Simulation summary

We ran r²SCAN on H8Rb3Re in I-42m and found that its valence-band separation E_v1 − E_v2 is 2.68 eV.

When Rb3SrMg2F9 in P-3m1 is calculated with r²SCAN, the energy above the convex hull is 28 meV per atom, the E_coh is 4.60 eV/atom and the calculated density is 4.04 g/cc.

We ran r2SCAN and r2SCAN+rVV10 on Ba3ZrS5 in I4/mcm (remark: has imaginary modes) and found that its high-frequency dielectric constant ε_∞ is 5.33, its index of refraction is 2.31, its optical anisotropy Δn is 0.049, its normal-incidence reflectivity from ε_∞ is 0.157, its electronic part of the polarisability (α_el) is 36.2 Å³ per formula unit and its maximum polar-mode LO frequency ω_LO is 449 cm⁻¹.

When CaScGe2 in Amm2 is calculated with AM05, the cell volume per atom is 21.1 A^3/atom.

We ran PBEsol on GeHfTa in I4/mmm and found that its C33 is 336.9 GPa, its C44 is 80.16 GPa and its VRH Poisson's ratio is 0.320.

When LuSbSe in I4/mmm (at the lattice parameters of ScSbSe) is calculated with r²SCAN (remark: doubtful: differences from other cells or methods may come from unequal k-meshes, smearings or other settings), the lowest ω_opt(Γ) (< 0 if imaginary) is 31.64 cm⁻¹.

We ran r2SCAN + spin-orbit coupling on ordered Sr0.75Ca0.25Te in Cmmm and found that its Seebeck tensor component S_aa at 900 K without doping is -287 μV/K, its intrinsic Seebeck coefficient along the b axis at 900 K is -294 μV/K and its intrinsic Seebeck coefficient along the c axis at 900 K is -288 μV/K.

When ScTe4Y2 in C2/m is calculated with r2SCAN+rVV10, the shear modulus is 25.4 GPa, the modulus of elasticity is 63.9 GPa, the Poisson's ratio ν is 0.26, the calculated density is 5.50 g/cc, the bulk modulus B is 43.8 GPa and the A_U is 0.63.

Experimentally, NiPtSi (P-62m) has a band gap of 0 eV (metallic, no gap). When NiPtSi in Pnma is calculated with r²SCAN, the computed E_gap is 0.00 eV.

When GdMo2SbO9 in C2/c is calculated with r²SCAN, the volume magnetization μ_0M is 0.39 T.

We ran r²SCAN on InRh4Sc3 in R-3m and found that its average interband contribution to Im(ε) in the 800–2500 nm range is 50.

When BaZnO2(10-10) (P3_121) on NaLuS2(0001) (R-3m) is calculated with r2SCAN+rVV10 with HSE06 band edges, the valence band offset of BaZnO2 with respect to NaLuS2 is -0.62 eV and the conduction band offset of BaZnO2 with respect to NaLuS2 is 0.11 eV.